First-principles data

Compound & Symmetry & Case & Theory & Remark & Formation energy [eV per atom] & experiment \\
\hline
LiFeSi$_{2}$O$_{6}$ & No. 78 & - & r2SCAN+U & - & -2.63 & - \\
Ni$_{4}$Rh$_{3}$Ir & No. 12 & - & r2SCAN & - & 0.05 & - \\
Fe$_{3}$Ge & No. 223 & - & PBEsol & - & -0.13 & - \\
Mg2Rh3Sb & P-3m1 & - & r2SCAN & - & -0.64 & - \\
Cs$_{3}$C$_{14}$ & No. 12 & - & r2SCAN & - & -0.02 & - \\
Ba2Ga6SiGe & Aem2 & 2 + 2 superlattice & BEEF-vdW & doubtful: it includes the strain energy of another functional's geometry & -0.38 & - \\
Cd$_{2}$HgZnSe$_{4}$ & No. 8 & - & SOGGA11 & - & -0.50 & - \\
Al6N5P & P31m & - & PET-OMAD-S (machine-learned potential) & - & -1.22 & - \\
K$_{2}$Cu$_{2}$SeTe & No. 187 & - & PBEsol & - & -0.59 & - \\
LaMg$_{2}$In & No. 216 & - & r2SCAN & - & -0.33 & - \\
LaNiCu$_{2}$Ga & No. 44 & - & r2SCAN & - & -0.30 & - \\
Mg$_{4}$PtAgGe$_{2}$ & No. 187 & - & r2SCAN & - & -0.27 & - \\
vaterite CaCO$_{3}$ & No. 15 & - & r2SCAN & - & -2.43 & CaCO3 (trigonal, R-3c): formation enthalpy = -1207 kJ/mol \\
Co2Ga3 & P4 & - & r2SCAN & - & -0.07 & - \\
Mg$_{18}$Hg$_{17}$AlS$_{36}$ & No. 5 & - & r2SCANh & - & -0.97 & - \\
CaGa$_{5}$Si$_{3}$ & No. 6 & - & r2SCAN & - & -0.10 & - \\
LuAgTe2 & P-3m1 & - & r2SCAN+rVV10 & - & -0.99 & - \\
Sn2P2Se6 & P21/c & - & r2SCAN+rVV10 & - & -0.29 & - \\
La$_{4}$SnTe$_{3}$ & No. 65 & - & r2SCAN & - & -1.66 & - \\
Ba$_{2}$LiAg$_{3}$Sn$_{4}$ & No. 115 & - & PBEsol & - & -0.45 & - \\
MnAl$_{6}$C$_{4}$ & No. 164 & - & r2SCAN & - & -0.13 & - \\
Ca2MoWO8 & I-4 & 1 + 1 superlattice & HSE06 & - & -2.63 & - \\
V$_{2}$O$_{3}$F & No. 38 & - & r2SCAN+U & - & -2.67 & - \\
GeSi$_{5}$ & No. 42 & - & vdW-DF-cx & doubtful: it includes the strain energy of another functional's geometry & 0.13 & - \\
K$_{2}$AgGeBr$_{5}$ & No. 36 & - & r2SCAN+rVV10 & - & -1.16 & - \\
La$_{3}$AsS$_{3}$ & No. 161 & - & r2SCAN & - & -2.33 & - \\
Ir$_{2}$Co$_{3}$PtAl$_{2}$ & No. 47 & - & HSE06 & - & -0.59 & - \\
ScTiMn2 & P4/mmm & - & r2SCAN-L & doubtful: it includes the strain energy of another functional's geometry & -0.10 & - \\
MoO$_{2}$ & No. 194 & - & r2SCAN+rVV10 & - & -2.07 & MoO2 (P21/c): formation enthalpy = -587.9 kJ/mol, or -2.031 eV/atom (298 K, Kubaschewski thermochemical tables) \\
V2Cr2Al & R-3m & - & r2SCAN & - & -0.10 & - \\
BaMgTiTe$_{4}$ & No. 82 & - & r2SCAN+rVV10 & - & -1.11 & - \\
ICl & No. 14 & - & BEEF-vdW, with its ensemble's spread & - & -0.23 & formation enthalpy = -8.4 kcal/mol, or -0.182 eV/atom (298 K) \\